DFT (PBEsol) predicts that BaAgBi (P63/mmc) has a lowest optical phonon at the zone centre (negative if imaginary) of 26.66 cm⁻¹, a mean linear thermal expansion coefficient at 300 K of 14.59 10⁻⁶/K, a thermal expansion coefficient across the c axis at 300 K of 14.77 10⁻⁶/K, a thermal expansion coefficient along the c axis at 300 K of 14.23 10⁻⁶/K, a mean Grüneisen parameter at 300 K of 1.245 and a heat capacity at constant pressure at 300 K of 75.03 J/(mol K).
As measured, ThAl2 (P6/mmm) has a volume of 23.13 Å³/atom (diffraction). PET-MAD, anharmonic (SCPH), at 300 K, on a structure that the potential relaxed and DFT didn't gives ThAl2 (P6/mmm) (temperature: 300) a volume at 300 K by SCPH in a learned potential of 23.11 Å³ per atom and a vibrational entropy at 300 K by SCPH in a learned potential of 96.3 J/(mol K).
PBEsol, quasi-harmonic to first order, at constant pressure gives Zr2TaCN2 (I4/mmm) a heat capacity at constant pressure at 300 K by PBEsol of 118.2 J/(mol K).
PBEsol, quasi-harmonic to first order, at constant pressure, with the electrons' part, if any gives tetragonal Cu6P2S (I4/mmm, no. 139) a heat capacity at constant pressure at 300 K by PBEsol of 219.6 J/(mol K).
In the lab, KTaO3 (Pm-3m) at ambient pressure shows a heat capacity of 100 J/(mol K) (powder, 303.15 K, differential scanning calorimetry). In the lab, KTaO3 (cubic perovskite, Pm-3m) at ambient pressure shows a linear thermal expansion coefficient of 6.7 10⁻⁶/K (single crystal) and a Grüneisen parameter of 1.4 (298 K). DFT (PBEsol) gives perovskite potassium tantalate (KTaO3) (at 4 GPa) a mean linear thermal expansion coefficient at 300 K of 4.389 10⁻⁶/K, a mean Grüneisen parameter at 300 K of 1.097, a heat capacity at constant pressure at 300 K of 100.45 J/(mol K) and an entropy at 298.15 K of 107.10 J/(mol K).
In the lab, SrO (Fm-3m) at ambient pressure shows a linear thermal expansion coefficient of 14 10⁻⁶/K (ceramic), a heat capacity of 44.5 J/(mol K) (298.15 K) and a standard entropy of 54.4 J/(mol K) (298.15 K, evaluated compilation). In the lab, SrO (rock salt, Fm-3m) at ambient pressure shows a Grüneisen parameter of 1.743 (298 K, thermodynamic, from expansion, bulk modulus and heat capacity). PET-OMAD-S (machine-learned potential) predicts that B1 strontium oxide (SrO) (at 3 GPa) has a mean linear thermal expansion coefficient at 300 K of 12.34 10⁻⁶/K, a mean Grüneisen parameter at 300 K of 1.637, a heat capacity at constant pressure at 300 K of 45.58 J/(mol K) and an entropy at 298.15 K of 54.30 J/(mol K).
PBEsol, quasi-harmonic to first order, at constant pressure, with the electrons' part, if any predicts that cubic DyCu2In (Fm-3m, no. 225) has a heat capacity at constant pressure at 300 K by PBEsol of 100.8 J/(mol K).
a learned potential, harmonic, on a structure that the potential relaxed and DFT didn't predicts that monoclinic Na3VSeS3 (Cc, no. 9) has a lowest optical phonon at Γ (negative if imaginary) by a learned potential of 29 cm⁻¹, a highest phonon at Γ without the LO shift by a learned potential of 513 cm⁻¹, a lowest phonon among the waves that double the cell (negative if imaginary) by a learned potential of 30 cm⁻¹, a top of the phonon spectrum by a learned potential of 513 cm⁻¹, a ratio of the lowest phonon gap's upper edge to its lower (1 if there is no gap) by a learned potential of 1.45 and a vibrational entropy at 298 K by a learned potential of 273.6 J/(mol K).
When ZnTe (sphalerite, F-43m) at ambient pressure is measured, the heat capacity is 51 J/(mol K) (298 K). When ZnTe (zincblende, F-43m) at ambient pressure is measured, the standard entropy is 79 J/(mol K) (298 K). DFT (PBEsol) predicts that cubic zinc telluride (ZnTe) (F-43m, no. 216) (at 4.5 GPa) has a heat capacity at constant pressure at 300 K of 47.70 J/(mol K) and an entropy at 298.15 K of 79.46 J/(mol K).
a learned potential, quasi-harmonic to first order, at constant pressure, on a structure that the potential relaxed and DFT didn't predicts that CaAgSb (P63mc) has a heat capacity at constant pressure at 300 K by a learned potential of 75.0 J/(mol K).
PET-OMAD-S (machine-learned potential) predicts that cubic AlB3N4 (P-43m, no. 215) has a mean linear thermal expansion coefficient at 300 K of 2.780 10⁻⁶/K, a mean Grüneisen parameter at 300 K of 0.954, a heat capacity at constant pressure at 300 K of 89.44 J/(mol K) and an entropy at 298.15 K of 45.576 J/(mol K).
PET-MAD, harmonic, on a structure that the potential relaxed and DFT didn't predicts that TcRhGeAs (P21/m) has a ratio of the lowest phonon gap's upper edge to its lower (1 if there is no gap) by a learned potential of 1.03, a zero-point energy by a learned potential of 32.8 meV per atom and a vibrational entropy at 298 K by a learned potential of 126.8 J/(mol K).